Computed values

formula	space group	case	measured	functional	remark	result
HfPt3–Si(111) interface	-	-	-	r2SCAN meta-GGA	-	interface energy 0.98 J/m^2
LaYV2O8	I-4	-3% biaxial strain in the (100) plane	-	HSE06 hybrid DFT	-	computed energy gap 4.31 eV
AgBrCl	P21/m	ε = +2% along [010], all other strain components zero	-	rVV10	-	lowest Γ-point phonon frequency excluding acoustic modes (imaginary reported as negative) 29.86 1/cm
AuSiSr	P213	-	-	r2SCAN meta-GGA	-	⟨V_Bader⟩(Sr) 20.1 Å3; ⟨V_Bader⟩(Au) 32.0 Å3; ⟨V_Bader⟩(Si) 21.0 Å3
ordered Mg0.125Zn0.875O	P3m1	substitutional chlorine impurity at the oxygen site, on the 1b lattice site, (x, y, z) = (1/3, 2/3, 0.88)	-	r²SCAN with HSE06 band edges	further charges may be stable	(+/0) CTL above the VBM 2.77 eV; (+/0) CTL below the CBM 0.04 eV
a-InGaZnO4	-	indium-site tellurium, site-to-site average	-	HSE06 hybrid DFT	this method missed its lab check; a learned potential made the glass; often inside a band	vertical charge transition level above the VBM, charge +2 to +3 0.02 eV; vertical defect level below Ec, charge state +2 to +3 2.67 eV; vertical charge transition level above the VBM, charge +1 to +2 -0.16 eV; vertical defect level below Ec, charge state +1 to +2 2.89 eV
C5Ta6	P3112	-	-	r2SCAN meta-GGA	-	partial DOS of Ta 5d states at EF per eV and Ta atom 0.36; partial DOS of C 2p states at EF per eV and C atom 0.094
aluminum containing dissolved silicon at 600 kelvin	-	-	-	r2SCAN meta-GGA	-	free energy of solute segregation to grain boundaries -0.307 eV; solute segregation energy at the strongest trapping site -0.355 eV; solute relaxation volume -2.28 Å3
CdCl6KSc	P-31c	-	-	r²SCAN+rVV10	-	barycentre of the filled part of the Cl 3p band referenced to the valence band edge Ev -1.22 eV
Ag3Al5	Cm	+1% biaxial strain in the (001) plane	-	PET-MAD-S 1.6 (machine-learned potential)	-	average volume per atom 16.5 Å^3/atom
Ba3O9Te2	P63/mmc	-	volume 15.19 Å³/atom (diffraction)	r²SCAN+rVV10	-	average volume per atom 15.1 Å^3/atom
Nb2Cr3Si	P63/mmc	-	-	r2SCAN meta-GGA	-	volume-normalized absorption cross section of a small nanosphere in water (400–700 nm) 9.6 μm²/μm³; volume-normalized absorption cross section of a small nanosphere in water (700–1350 nm) 2.8 μm²/μm³
Sr5CaS6	C2/m	-	-	r²SCAN+rVV10	-	computed energy gap 2.82 eV
La5Si3	I4/mcm	-	-	r2SCAN meta-GGA	-	number of 5d electrons per lanthanum atom in filled states 2.2; centroid of the occupied La 5d PDOS (EF = 0) -1.77 eV; number of 4f electrons per lanthanum atom in filled states 0.1; centroid of the occupied La 4f PDOS (EF = 0) -1.27 eV; number of 3p electrons per silicon atom in filled states 2.9; centroid of the occupied Si 3p PDOS (EF = 0) -1.86 eV
Rb2SrSnO4	I-4	-	-	r2SCAN meta-GGA	-	computed minimum vertical band gap in the presence of SOC 3.12 eV
SeTa	R-3m	-	-	r²SCAN+rVV10	-	ωp (E ∥ a) 2.05 eV; intraband plasma frequency for b-axis polarisation 2.05 eV; c-axis plasma frequency 0.64 eV; maximum directional plasma frequency ωp,max 2.05 eV
AgZn4Ga2	P1	-	-	r2SCAN meta-GGA	-	average volume per atom 16.8 Å^3/atom
Hf2Pt9In	P4/mmm	-	-	r2SCAN meta-GGA	-	volume-normalized absorption cross section of a small nanosphere in water (400–700 nm) 8.4 μm²/μm³; volume-normalized absorption cross section of a small nanosphere in water (700–1350 nm) 2.5 μm²/μm³
Ge7Nb10	P-31m	oxygen in an interstitial position	-	r2SCAN meta-GGA	-	interstitial oxygen binding energy 1.96 eV; lattice volume expansion due to a single oxygen interstitial 6.1 Å3; net spin moment change of the simulation cell after inserting one oxygen atom 0.00 Bohr magnetons
Pnma Co2Si(100) on I4/mmm MoSi2(001)	-	-	-	r²SCAN+rVV10	-	work of separation 5.11 J/m^2; shortest film–substrate distance 2.16 Å; contact potential difference -0.553 eV
Rh4Sr3Zn2	C2/m	-	-	r2SCAN meta-GGA	-	number of 4d electrons per rhodium atom in filled states 8.7; centroid of the occupied Rh 4d PDOS (EF = 0) -1.99 eV; number of 3d electrons per zinc atom in filled states 10; centroid of the occupied Zn 3d PDOS (EF = 0) -7.08 eV
SiGe (Ge fraction 0.375)/SiGe (Ge fraction 0.90625) heterojunction on a (001) Ge substrate	-	-	-	HSE06 + SOC	-	ΔEc (Si0.09375Ge0.90625 relative to Si0.625Ge0.375) 0.461 eV; ΔEv (Si0.625Ge0.375 relative to Si0.09375Ge0.90625) -0.287 eV; computed energy gap of Si0.625Ge0.375 0.602 eV; computed energy gap of Si0.09375Ge0.90625 0.776 eV
Pa2CH2	P-3m1	-	-	r2SCAN meta-GGA	-	average volume per atom 13.7 Å^3/atom
amorphous Si72B11Al10La7 oxynitride with 38% N	-	-	-	r²SCAN+rVV10	a learned potential made the glass	vL 7.10 km/s; transverse acoustic velocity 4.04 km/s